{"compound": "Sr2HfTiO6", "space_group": "I4/m", "method": "r²SCAN", "ρ [g/cm³]": 6.46, "decomposition energy ΔEd (compound minus competing phases) [meV per atom]": 13, "cohesive energy Ec [eV atom⁻¹]": 6.71}
{"compound": "SrAu2Ge2", "space_group": "I4/mmm", "method": "GGA-PBE", "volume per atom [Å3/atom]": 22.1, "experiment": "volume 21.05 Å³/atom (diffraction)"}